Calculated properties

VMo2N3 (P3m1) by r2SCAN meta-GGA -> calculated band gap 0.00 eV
orthorhombic ZnCu2SiO4 (C222, orthorhombic) by HSE06 hybrid DFT -> calculated least direct gap 2.73 eV, density 4.50 g/cm³, energy above competing phases 62 meV/atom
tetragonal In2MgF4 (I4/mmm, tetragonal) by HSE06 hybrid DFT -> calculated least direct gap 3.33 eV
cubic Sn2K2O3, temperature: 300 by r2SCAN+rVV10 -> lattice thermal conductivity in its best direction at 300 K by the Boltzmann equation in r2SCAN 1.56 W/(m K), mean lattice thermal conductivity with one isotope of each element at 300 K by the Boltzmann equation in r2SCAN 1.56 W/(m K), mean width of the phonons, as a share of their frequency, in r2SCAN with dispersion forces at 300 K 3.9 %, share of the lattice thermal conductivity that is tunnelling between modes in r2SCAN with dispersion forces at 300 K 15 %, share of the heat-carrying phonons' scattering that is by four-phonon collisions at 300 K by the Boltzmann equation in r2SCAN 10 %, free path beyond which half of the heat is carried at 300 K by the Boltzmann equation in r2SCAN 27.3 nm
tetragonal Re2Cr3 (I4/mmm, tetragonal) by DFT (PBE) -> volume 13.0 Å³ per atom
NaMnF4 (P21/c) by HSE06 hybrid DFT -> band gap by HSE06 3.86 eV
hexagonal Pb15Nb2S3 (P-6m2, hexagonal) by r2SCAN+rVV10 -> density 10.43 g/cm³, energy above competing phases 17 meV/atom, cohesive energy 3.79 eV/atom, states at Fermi level 0.43 per eV per atom
NH4Cu2F5 (Cc) by r2SCAN meta-GGA -> density 3.40 g/cm³, energy above competing phases 11 meV/atom, cohesive energy 3.58 eV/atom
rock-salt SrSe (Fm-3m) by DFT (PBE) -> calculated smallest direct gap 2.761 eV [measured: smallest direct gap = 4.47 eV (NaCl structure, 2 K, at X)]
tetragonal ZnFeMn2 (I-4m2, tetragonal) by r2SCAN meta-GGA -> density 7.31 g/cm³, cohesive energy 3.15 eV/atom, states at Fermi level 0.52 per eV per atom
orthorhombic InI (Cmcm, orthorhombic), at 1 GPa by DFT (PBEsol) -> lattice constant a 4.687 Å, lattice constant b 12.29 Å, lattice constant c 4.615 Å, density 6.041 g/cm³, mean distance to the nearest neighbour 3.182 Å, shortest distance from I to its first shell of neighbours 3.182 Å [measured: InI (Cmcm): a = 4.763, b = 12.781, c = 4.909 Å (diffraction, on the paper's own axes); InI (orthorhombic, Cmcm) at ambient pressure: density = 5.32 g/cm³ (298 K)]
PtCuB (Fdd2) by r2SCAN meta-GGA -> volume 12.1 Å³ per atom
zinc-blende AlAs (F-43m) by DFT (PBE) -> shear modulus (Hill average) 39.86 GPa, Young's modulus (Hill average) 99.85 GPa, elastic constant C11 103.9 GPa, elastic constant C12 48.84 GPa, elastic constant C44 51.06 GPa, Poisson's ratio (Hill average) 0.252 [measured: shear modulus = 44 GPa, Young's modulus = 116 GPa, C11 = 119.3 GPa (zinc blende, 300 K), C12 = 57.2 GPa (zinc blende, 300 K), C44 = 59.9 GPa (zinc blende, 77 K), Poisson's ratio = 0.27]
orthorhombic Cu4B12S7 (I2_12_12_1, orthorhombic) by r2SCANh -> calculated band gap 1.88 eV
monoclinic NiB2O4 (C2/c, monoclinic) by r2SCAN+rVV10 -> bulk modulus 223 GPa
trigonal RhLaSeO6 (P312, trigonal), temperature: 300 by PET-OMat, anharmonic (SCPH), static frequency at 300 K, on a structure that the potential relaxed and DFT didn't -> static frequency of the lowest optical mode at Γ at 300 K by SCPH in a learned potential 111 cm⁻¹
tetragonal BeCu2SiSe4 (I-4, tetragonal) by r2SCAN meta-GGA -> density-of-states mass of the electrons 0.43 mₑ, electron mass in the lightest direction 0.29 mₑ, electron mass in the heaviest direction 0.318 mₑ, electrons' distance to the next band at their edge 0.30 eV, density-of-states mass of the holes 0.726 mₑ, hole mass in the lightest direction 0.574 mₑ
rock-salt RbCl (Fm-3m), at 0.5 GPa by PET-OMAD-S (machine-learned potential) -> bulk modulus 18 GPa [measured: RbCl (Fm-3m) at ambient pressure: bulk modulus = 15.6 GPa (ultrasonic)]
RbVWBr6 (P3m1) by r2SCAN meta-GGA -> net magnetic moment 0.00 μB per atom
trigonal ordered Mg0.5Zn0.5Se (P3m1, trigonal) by PET-MAD-S 1.6+D3(BJ) (machine-learned potential) -> lowest optical phonon at the zone centre (negative if imaginary) 54.70 cm⁻¹
monoclinic K3LaAs2O8 (P2_1, monoclinic) by r2SCAN meta-GGA -> net magnetic moment 0.00 μB per atom
CsRb3Cl4 (Im-3m) by r2SCAN+rVV10 -> calculated least direct gap 5.80 eV
rhombohedral Ti4InN3 (R-3m, rhombohedral) by r2SCAN meta-GGA -> root-mean-square Fermi velocity 2.92 10⁵ m/s
L10 FeNi by r2SCAN meta-GGA -> density of states within about 0.2 eV of the Fermi level 0.601 states/eV per atom, mean Fermi velocity 5.139 10⁵ m/s, spin polarisation near the Fermi level -53.48 %, largest spin moment on one atom 2.890 μB [measured: Fe0.5Ni0.5 (alloy, Fm-3m): ordered moment = 2.6 μB (for Fe, neutron diffraction and magnetometry)]